Computed values

| Crystal | Symmetry | System | Functional | Remark | Result | measured |
|---|---|---|---|---|---|---|
| LaPd$_{6}$Si$_{6}$ | Ibam, #72 | - | DFT-r2SCAN | - | bare Drude plasma energy 2.87 eV; unscreened plasma energy (minimum over polarisation directions) 2.33 eV; energy of the lowest plasmon mode 16.40 eV; solar energy absorption of an opaque layer 46 %; daylight transmittance of a 10 nm film 23 %; hyperbolic bandwidth 0.00 eV | - |
| SrLa$_{2}$Sn$_{2}$ | P4/mbm, #127 | - | DFT-HSE06 | - | computed band gap E$_{g}$ 0.00 eV | - |
| TlAsO$_{3}$ | R$\bar{3}$, #148 | - | DFT-r2SCAN | - | B$_{0}$ 31 GPa | - |
| Ba$_{8}$Au$_{2}$In | C2/m, #12 | - | DFT-r2SCAN | - | formation energy per atom -0.36 eV atom⁻¹ | - |
| K$_{2}$Mg$_{2}$AsP | P4mm, #99 | Li$_{Mg}$, defect formation energy minimized over growth conditions | r2SCAN+rVV10 with HSE06 band edges | further charges may be stable | formation energy at the VBM for charge state +1 1.74 eV; formation energy at the VBM for charge state 0 0.83 eV; formation energy at the VBM for charge state -1 1.08 eV | - |
| Fm$\bar{3}$m Cu(110)/R$\bar{3}$m Ge$_{4}$As$_{2}$Te$_{7}$(0001) | - | - | r2SCAN+rVV10 | - | minimum interfacial distance 2.56 Å; interface dipole potential step ΔV 0.18 eV | - |
| Sc$_{2}$S | P6$_{3}$/mmc, #194 | - | DFT-HSE06 | - | computed band gap E$_{g}$ 0.00 eV | - |
| monoclinic gallium(III) sulfide | - | - | DFT-r2SCAN | - | elastic constant C$_{11}$ 77.1 GPa; elastic constant C$_{12}$ 21.5 GPa; elastic constant C$_{13}$ 17.8 GPa; elastic constant C$_{22}$ 67.9 GPa; elastic constant C$_{23}$ 14.4 GPa; elastic constant C$_{33}$ 109 GPa | - |
| Ca$_{2}$Ni$_{3}$ | Cmce, #64 | - | DFT-r2SCAN | - | ħω_p 2.78 eV; RMS Fermi velocity 3.29 ×10⁵ m/s; ρ$_{0λ}$ product 22.5 ×10⁻¹⁶ Ω m²; minimum plasma energy ħω_p 1.99 eV; maximum plasma frequency 3.50 eV; ρλ product along the best axis 15.2 ×10⁻¹⁶ Ω m² | - |
| ordered Ti$_{3}$In$_{0.5}$Ga$_{0.5}$ | P$\bar{6}$m2, #187 | - | DFT-PBEsol | - | B$_{0}$ 123 GPa | - |
| HgGe$_{2}$SnS$_{4}$ | Cmmm, #65 | - | DFT-PBEsol | - | volume 20.6 Å³ per atom | - |
| Ti$_{2}$CrMn$_{5}$B$_{2}$ | P4/mbm, #127 | - | DFT-r2SCAN | - | ħω_p 2.56 eV; RMS Fermi velocity 2.28 ×10⁵ m/s; ρ$_{0λ}$ product 20.4 ×10⁻¹⁶ Ω m²; minimum plasma energy ħω_p 1.53 eV; maximum plasma frequency 3.88 eV; ρλ product along the best axis 10.2 ×10⁻¹⁶ Ω m² | - |
| TaVIrPt | Pmmm, #47 | - | DFT-r2SCAN | - | ρλ along the worst axis 13.6 ×10⁻¹⁶ Ω m² | - |
| NaTiSn(PO4)3 | R3c | - | DFT-r2SCAN | - | electron occupation of the 3p subshell per phosphorus atom 1.0; centre of gravity of the occupied P 3p states with respect to the top of the valence band -5.26 eV; electron occupation of the 2p subshell per oxygen atom 5.0; centre of gravity of the occupied O 2p states with respect to the top of the valence band -2.95 eV | - |
| Ta2Nb3W3 | Immm | - | DFT-r2SCAN | - | rigidity modulus 69.0 GPa; E 188 GPa; Poisson ratio 0.36; theoretical density 14.4 g/cm^3; K 226 GPa; universal anisotropy 0.40 | - |
| Tl2CdSnS4 | I-42m | at 300 K | r2SCAN+rVV10 | - | Λ$_{median}$ of heat-carrying phonons 3.4 nm; median velocity of the phonons responsible for heat conduction 1.7 km s⁻¹; median heat-carrier lifetime 1.6 ps | - |
| WFe2B4 | Immm | - | DFT-r2SCAN | - | B$_{0}$ 270 GPa | - |
| Ag$_{2}$MgSnS$_{4}$ | P$\bar{4}$2m, #111 | Ag$_{Mg}$, defect formation energy minimized over growth conditions | r2SCAN with HSE06 band edges | - | formation energy at the VBM for charge state +2 1.08 eV; formation energy at the VBM for charge state +1 0.55 eV; formation energy at the VBM for charge state 0 0.35 eV; formation energy at the VBM for charge state -1 1.04 eV | - |
| La$_{4}$Fe$_{3}$IrSi$_{4}$ | P$\bar{4}$m2, #115 | - | DFT-r2SCAN | - | d ln μ/d ln V of the magnetic moment μ 0.13 | - |
| Ba3P6O6N8 | P-3 | interstitial O | DD-RSH-CAM | - | (+/2−) transition level above the valence band 2.39 eV; (+/2−) transition level below the conduction band 5.05 eV | - |
| Fm$\bar{3}$m Pt(110)/Pm$\bar{3}$m YbIn(100), coincidence cell 4 | - | - | r2SCAN+rVV10 | - | work of separation 4.33 J m-2; minimum interfacial distance 2.59 Å; work function of Pt minus that of YbIn 2.57 eV | - |
| Na$_{2}$ThNpN$_{4}$ | P2/m, #10 | - | DFT-r2SCAN | - | absolute local spin moment on Np including SOC 1.02 Bohr magnetons | - |
| Hf$_{4}$GaSnN$_{2}$ | P$\bar{6}$m2, #187 | - | DFT-r2SCAN | - | main component V$_{zz}$ of the EFG tensor at N -0.21 ×10²¹ V/m²; asymmetry parameter of the electric field gradient at N 0.00; N quadrupolar coupling constant C$_{Q}$ (absolute value) 0.102 MHz; highest N NQR frequency 0.077 MHz | - |
| ZnTe (zinc telluride) | P6$_{3}$mc, #186 | - | r2SCAN+rVV10 | - | electron effective mass in the ab plane 0.13 m_0; c-axis electron effective mass 0.12 m_0 | ZnTe (F-43m): electron mass = 0.13 m_e, electron mass = 0.124 m_e (conduction band edge) |